DFT results

| crystal | symmetry | method | result | expt. |
|---|---|---|---|---|
| tetragonal AgAl2CuSe4 | I-42m, tetragonal | r²SCAN | phonon cutoff frequency 408 1/cm; frequency of the highest longitudinal optical (LO) mode at the Γ point 407 1/cm; centroid of the phonon DOS 176 1/cm; first-moment Debye temperature 339 K; largest frequency gap in the phonon band structure 97 1/cm; zero-point energy (ZPE) 32.8 meV/atom | - |
| monoclinic Br3Eu5O10Se2 | C2/m, monoclinic | r²SCAN | absolute difference between majority- and minority-spin VBM energies 0.36 eV; conduction band edge splitting ΔEc between spin channels 3.80 eV | - |
| beta-Li2O4S | P2_1/c, monoclinic | HSE06, of the electrons alone, at long wavelengths | optical birefringence 0.009; refractive index 1.461 | size of the birefringence = 0.01 (at 589 nm), refractive index = 1.465 (monoclinic, at 589 nm, 298 K) |
| Ag4Zn5Al2 | P2/m | r²SCAN | mean Ag Bader volume 18.9 Å³; mean Zn Bader volume 15.0 Å³; mean Al Bader volume 12.1 Å³ | - |
| CrB-type NiB(010)/orthorhombic BaTiO3(100) interface | - | r2SCAN+rVV10 | closest atomic contact across the interface 1.94 angstrom; interfacial dipole energy 0.79 eV | - |
| orthorhombic BeH4NO4P | Pna2_1, orthorhombic | r²SCAN | E_hull 0.0 meV/atom; cohesive energy per atom 4.65 eV/atom; ρ_calc 2.19 g/cc | - |
| Nb6InBi | Pm-3 | r²SCAN | relative change in magnetic moment per unit volumetric strain, (dM/M)/(dV/V) 4.80; B 163 GPa | - |
| monoclinic Cs2HPZn | P2_1/m, monoclinic | r2SCAN+rVV10 | effective electron mass in the b direction 0.49 mₑ; me* along [101] 0.65 mₑ; effective mass of electrons at an angle of 19° to [10−1] 1.2 mₑ | - |
| cubic BaCu3S3 | Pm-3n, cubic | r²SCAN | stiffness coefficient c11 99.2 GPa; stiffness coefficient c12 66.6 GPa; stiffness coefficient c44 9.1 GPa | - |
| orthorhombic Ba4Cu3In | Pmm2, orthorhombic | r²SCAN | ρλ product along the least favorable axis 45.1 ×10⁻¹⁶ Ω m² | - |
| cubic MoW7 | Im-3m, cubic | r²SCAN | formation enthalpy 0.01 eV/atom | - |
| monoclinic Ca2F2O2 | C2/m, monoclinic | r²SCAN | splitting of the top two valence bands 0.07 eV | - |
| R-3m Bi2Te3(0001) on I4/mcm TlInTe2(100) | - | r2SCAN+rVV10 with HSE06 band edges | VBM of Bi2Te3 relative to TlInTe2 0.260 eV; CBM of Bi2Te3 relative to TlInTe2 -0.391 eV | - |
| monoclinic O3PdSe | P2_1/m, monoclinic | r2SCAN+rVV10 | mean Pd on-site force constant 342 N/m; mean Se on-site force constant 473 N/m; mean O on-site force constant 247 N/m | - |
| monoclinic O3SeSr | P2_1/m, monoclinic | r²SCAN | mh* along a 1.2 mₑ; effective mass of holes along c* 4.0 mₑ; hole effective mass along the b axis 5.7 mₑ | - |
| TlBiS2 | R-3m | HSE | mean atomic volume 27.3 Å³/atom | volume = 26.59 Å³/atom (295 K, diffraction) |